With r2SCAN, we obtain for Ru2LiB2 (P4/mbm, no. 127) a first-neighbor distance r(B–B) of 1.93 Å, a minimum ruthenium–boron bond distance d_min of 2.22 Å and a minimum lithium–boron bond distance d_min of 2.31 Å.
Calculations on the (100) face of Sn3Sr4O10 (I4/mmm, no. 139) (Sn3Sr4O10-terminated, with Sn3Sr4O10 beneath) with r2SCAN yield an occupied surface-state energy referenced to the valence band top of 0.35 eV, a depth of empty surface states below the conduction band minimum of 0.82 eV and a direction-averaged surface stress (tensile positive) of 1.6 N/m.
Calculations on Sr2Rh4BiAs3 (P-4m2) with r2SCAN yield a Bi quadrupolar coupling magnitude of 559 MHz and a max. NQR freq. (Bi) of 93.1 MHz.
Calculations on cubic barium zirconate (Pm-3m, no. 221) with r2SCAN yield a max. EO coefficient rij of 0.00 pm/V, a maximum n³r of 0.00 pm/V and a largest n³r divided by the dielectric constant along the field of 0.00 pm/V.
Calculations on Bi3InZr5 (P63/mcm, no. 193) with r2SCAN yield a bulk modulus B0 of 103 GPa.
With HSE06, we obtain for the (0001) face of 3R-molybdenum disulfide (S-terminated, with Mo beneath, from the bulk band edges) a surface ionization potential (IP) of 5.6 eV. As measured, MoS2 (2H monolayer, P63/mmc) has a surface ionisation energy of 6.02 eV (monolayer, UPS).
With r2SCAN+rVV10, we obtain for the (111) face of VCd4Na3S8 (P-4, no. 81) a γ_surf of 0.5 J m-2.
Calculations on MnCu6La4S10 (P-1, no. 2) (temperature: 300 K) with r2SCAN yield a frequency at 50% cumulative lattice thermal conductivity for 100 nm grains of 38 1/cm and a frequency at 90% cumulative lattice thermal conductivity for 100 nm grains of 114 1/cm.